Calculated properties

CuPd2Sn (Fm-3m)
functional: DFT-PBEsol
mean atomic volume: 15.1 Å³/atom

La4Cu2N (I4/mmm)
functional: DFT-r2SCAN
mean atomic volume: 26.2 Å³/atom

Ta2TiWCo8 (P-4m2), at 6 GPa
functional: MACE-MPA-0 (machine-learned potential)
mean atomic volume: 12.2 Å³/atom

CuGa0.375B0.625S2 (I-42d), random substitutional alloy
functional: DFT-r2SCAN
mean atomic volume: 15.7 Å³/atom

Ti6TaRu5 (Immm)
functional: DFT-r2SCAN
mean atomic volume: 14.8 Å³/atom

NiCu2Zn (Pmm2)
functional: DFT-r2SCAN
mean atomic volume: 11.5 Å³/atom
experiment: NiCu2Zn (P4/mmm): volume 12.01 Å³/atom (diffraction)

Co5Al4 (I4/mmm), -4.5% biaxial strain in the (001) plane
functional: DFT-PBEsol
mean atomic volume: 11.3 Å³/atom

ZnSnF4 (C2/c)
functional: DFT-PBEsol
mean atomic volume: 13.2 Å³/atom

C48H20Cl4 (P-1)
functional: r2SCAN+rVV10
mean atomic volume: 10.2 Å³/atom
experiment: volume 10.75 Å³/atom (200 K, diffraction)

Cs2KRuOF5 (I4mm)
functional: DFT-r2SCAN
mean atomic volume: 18.8 Å³/atom

RbTl2MgF5 (Immm)
functional: DFT-r2SCAN
mean atomic volume: 17.9 Å³/atom

AlGeO3 (P-31m)
functional: r2SCANh
mean atomic volume: 11.6 Å³/atom